First-principles data

Formula	Space group	Case	Method	Remark	Result	measured
CsPd(SO$_4$)$_2$	P-1, triclinic	-	HSE06	-	calculated energy gap 1.25 eV	-
Tl$_2$PbP$_2$O$_7$	R32, rhombohedral	-	r2SCAN shifted to the HSE06 gap with spin–orbit coupling	-	ordinary-ray index of refraction at a wavelength of 589 nm 2.05; c-axis refractive index at 589 nm 1.95	-
CaThGe$_3$O$_9$	R-3, rhombohedral	-	DD-r2SCANH with spin-orbit coupling	-	bandgap difference (lowest direct − fundamental, DD-r2SCANH) 0.24 eV	-
Ca$_2$MnV$_3$O$_6$	C2/m, monoclinic	-	r2SCAN, by a search for non-collinear orders	-	net moment μ$_{net}$ with unconstrained spin directions 0.30 μB per formula unit	-
Zr$_2$Te	Pnma, orthorhombic	-	r²SCAN	-	number of electrons in occupied 4d states per Zr atom 3.3; mean energy of the filled zirconium 4d states measured from the Fermi level -1.91 eV; number of electrons in occupied 5s states per Te atom 1.6; mean energy of the filled tellurium 5s states measured from the Fermi level -13.11 eV; number of electrons in occupied 5p states per Te atom 4.2; mean energy of the filled tellurium 5p states measured from the Fermi level -5.00 eV	-
C$_{17}$H$_{14}$O$_3$S$_2$	P-1, triclinic	-	r2SCAN with spin–orbit coupling	-	valence-band spin splitting 0.00 meV; linear-in-k valence-band spin-splitting parameter 0.00 eV Å; conduction-band spin splitting 0.00 meV; conduction-band spin-splitting coefficient α 0.00 eV Å	-
RbHfF$_5$	Cmce, orthorhombic	aluminum substitutional on hafnium (AlHf)	r2SCAN with HSE06 band edges	-	emission FWHM at 300 K for electron capture in charge state 0 1.00 eV	-
NaCuMgF$_6$	P312, trigonal	-	r²SCAN	-	separation of the two highest valence bands in the VBM spin channel 0.00 eV	-
MgSnAs2	Pna21	on the lattice of MgGeAs2	PET-MAD-S 1.6 (machine-learned potential)	without LO-TO splitting	highest-frequency Γ mode without LO–TO splitting 344 1/cm	-
Nb$_3$Mo$_4$	R-3, rhombohedral	-	r²SCAN	-	mean imaginary dielectric constant ε₂ due to interband transitions at wavelengths of 800 to 2500 nm 33	-
indium (In)	Fmmm, orthorhombic	-	r²SCAN	-	unscreened Drude ħω_p 9.94 eV; smallest principal value of unscreened ħω_p 9.74 eV; energy of the lowest plasmon mode 11.09 eV; −ε′/ε″ (633 nm) 1.8; solar energy absorption of an opaque layer 11 %; visible light transmittance of a 10 nm film 15 %	In (I4/mmm): plasma energy 10.9 eV (unrestricted Drude plus two-Lorentz fit)
UI2Br2	C2/c, monoclinic	-	r2SCAN+rVV10	-	energy above the hull (EAH) 30 meV per atom; crystal binding energy relative to isolated atoms 3.68 eV/atom; density 5.36 g/cm^3; ΔH$_f$ (incl. SOC) -1.299 eV/atom	UI2Br2 (phase not stated): formation enthalpy -660.4 kJ/mol (single crystal, 298 K)
ordered Ba$_{0.8}$Sr$_{0.2}$Te	R-3m, rhombohedral	at 300 K	r2SCAN+rVV10	-	median phonon MFP for thermal transport 30 nm; thermal-conductivity-weighted median phonon group velocity 1.6 km/s; median lifetime of heat-carrying phonons 15 ps	-
TlBi$_2$PuO$_8$	C2/m, monoclinic	-	r²SCAN	-	calculated minimum direct band gap 0.61 eV; calculated energy gap including spin-orbit interaction 0.39 eV	-
gamma-tungsten(VI) oxide	-	lutetium substitutional on tungsten (LuW) (site 2 of 2), 1 in 8	PBEsol	-	substitution energy 3.69 eV	-
ordered Sr$_{0.5}$Ca$_{0.5}$Al	Amm2, orthorhombic	-	r²SCAN	-	calculated energy gap 0.00 eV	-
BaZnPF	P4/nmm, tetragonal	-	HSE06 with spin–orbit coupling	-	thermopower S (undoped, a direction, 600 K) -419 μV K⁻¹; thermopower S (undoped, a direction, 900 K) -258 μV K⁻¹; thermopower S (undoped, c direction, 600 K) -1044 μV K⁻¹; thermopower S (undoped, c direction, 900 K) -692 μV K⁻¹	-
Y3PdGe2	Pnma	-	r²SCAN	-	energy above the hull (EAH) 17 meV per atom; crystal binding energy relative to isolated atoms 5.03 eV/atom; density 6.14 g/cm^3	-
La3RhAu2	C2/m	-	r²SCAN	-	plasma frequency ω$_p$ 3.33 eV; RMS Fermi velocity 4.77 ×10⁵ m/s; ρ·λ 22.3 ×10⁻¹⁶ Ω m²; ħω_p,min 3.25 eV; Drude plasma energy (maximum over directions) 3.46 eV; ρλ product along the best axis 20.0 ×10⁻¹⁶ Ω m²	-
K$_3$Zn$_2$F$_9$	P-3m1, trigonal	-	r²SCAN	-	first-neighbor distance r(Zn–F) 1.89 angstrom; first-neighbor distance r(K–F) 2.79 angstrom	-
TiTaS$_3$	P2$_1$/m, monoclinic	-	r²SCAN	-	Ti-site V$_{zz}$ -3.42 ×10²¹ V/m²; quadrupole asymmetry parameter for titanium 0.31; magnitude of e²qQ/h at the Ti site 20.4 MHz; highest Ti NQR frequency 4.33 MHz; Ta-site V$_{zz}$ 11.1 ×10²¹ V/m²; quadrupole asymmetry parameter for tantalum 0.94	-
Ti$_2$RuZn	P4/mmm, tetragonal	+2% uniaxial strain along [001]	MS1	-	density of electronic states g(E) within roughly 0.2 eV on either side of the Fermi level 0.391 states/eV per atom; average Fermi velocity 3.082 10⁵ m/s; energy relative to the unstrained structure 1.840 meV per atom; tension-positive uniaxial stress 2.153 GPa	-
AgHg$_2$BS$_4$	Pmn2$_1$, orthorhombic	-	r2SCAN with spin–orbit coupling	The undoped crystal's own electrons and holes change the coefficient by 10 μV/K or more up to 10¹⁸ per cm³ at 900 K, and the second set's often at heavier doping and lower temperature too. Those values hang on the gap, and on giving electrons and holes the same relaxation time. r2SCAN usually makes a gap too narrow. HSE06 gives these bands a gap of 1.63 eV	a-axis electrical conductivity per relaxation time σ/τ of the undoped material at 600 K 0.00043 ×10¹⁸ per Ω m s; a-axis electrical conductivity per relaxation time σ/τ of the undoped material at 900 K 0.019 ×10¹⁸ per Ω m s; undoped electrical conductivity over relaxation time along the b axis at 600 K 0.00039 ×10¹⁸ per Ω m s; undoped electrical conductivity over relaxation time along the b axis at 900 K 0.018 ×10¹⁸ per Ω m s; intrinsic electrical conductivity in the c direction divided by the relaxation time at 600 K 0.00053 ×10¹⁸ per Ω m s; intrinsic electrical conductivity in the c direction divided by the relaxation time at 900 K 0.024 ×10¹⁸ per Ω m s	-
K$_2$ZnGeCl$_6$	R3, rhombohedral	+3% biaxial strain in the (10-10) plane	r²SCAN	-	calculated energy gap 4.17 eV	-